Computed values

* orthorhombic YMg2Ag in Cmcm, orthorhombic: r²SCAN cell volume per atom 23.3 Å^3/atom
* Cs2BaSnO4 in I-4: r2SCAN+rVV10 cell volume per atom 23.8 Å^3/atom
* TiNiRuGa in F-43m: r²SCAN cell volume per atom 13.3 Å^3/atom
* monoclinic K3YU2Te6 in C2/m, monoclinic: r2SCAN+rVV10 cell volume per atom 36.4 Å^3/atom
* triclinic Pb5Bi4Ge2Te13 in P-1, triclinic: r2SCAN+rVV10 cell volume per atom 34.2 Å^3/atom
* orthorhombic Pt2Ag3Au3 in Immm, orthorhombic: r²SCAN cell volume per atom 16.7 Å^3/atom
* rock salt magnesium telluride: GGA-PBEsol (remark: doubtful: two programs disagree under PBEsol) cell volume per atom 25.7 Å^3/atom [experiment: MgTe (P63mc): volume 33.00 Å³/atom (diffraction)]
* tetragonal TaNbZn4Tl2 in P4/mmm, tetragonal, -0.5% (110) biaxial strain: PET-OMat-S (machine-learned potential) cell volume per atom 17.5 Å^3/atom
* monoclinic Mg2Si3Te6S2 in C2, monoclinic: r2SCAN+rVV10 cell volume per atom 33.7 Å^3/atom
* monoclinic LiFe2F7 in P21/c, monoclinic: r2SCAN+U cell volume per atom 11.4 Å^3/atom
* tetragonal CsK3Cl8F4 in I4/mmm, tetragonal: GGA-PBEsol cell volume per atom 25.6 Å^3/atom
* BaEu2PdO5 in P4/mbm: r²SCAN cell volume per atom 14.5 Å^3/atom [experiment: volume 14.40 Å³/atom (diffraction)]
* monoclinic Pb3Sn2CdTe6 in C2/m, monoclinic, under 1.5 GPa pressure: r²SCAN cell volume per atom 31.8 Å^3/atom
* triclinic C22H18 in P-1, triclinic: r2SCAN+rVV10 cell volume per atom 8.9 Å^3/atom [experiment: volume 9.33 Å³/atom (150 K, diffraction)]
* tetragonal SrSeO4 (strontium selenate) in I41/a, tetragonal: LDA cell volume per atom 13.2 Å^3/atom [experiment: SrSeO4 (P21/c): volume 14.52 Å³/atom (diffraction)]
* cubic CuAlCr4Se8 in F-43m, cubic: r²SCAN cell volume per atom 20.6 Å^3/atom
* cubic Rb2TlCuF6 in Fm-3m, cubic: r²SCAN cell volume per atom 16.7 Å^3/atom
* rhombohedral CoAl2Se4 in R-3m, rhombohedral: r2SCAN+rVV10 cell volume per atom 22.8 Å^3/atom
* tetragonal MgMnTe2 in P-4m2, tetragonal: HSE cell volume per atom 33.1 Å^3/atom
* orthorhombic AgZrSnS4 in Imma, orthorhombic: r²SCAN cell volume per atom 23.0 Å^3/atom
* tetragonal YZr4O10 in I4/m, tetragonal: GGA-PBEsol cell volume per atom 11.2 Å^3/atom
* β-strontium cyanamide: r²SCAN cell volume per atom 17.2 Å^3/atom [experiment: volume 17.12 Å³/atom (293 K, diffraction)]
* rhombohedral LaPdCuZn in R3m, rhombohedral, -0.5% (0001) biaxial strain: HSE cell volume per atom 20.3 Å^3/atom
* orthorhombic TaRh2B4 in Immm, orthorhombic, +1.5% uniaxial strain parallel to [001]: optB88-vdW cell volume per atom 9.7 Å^3/atom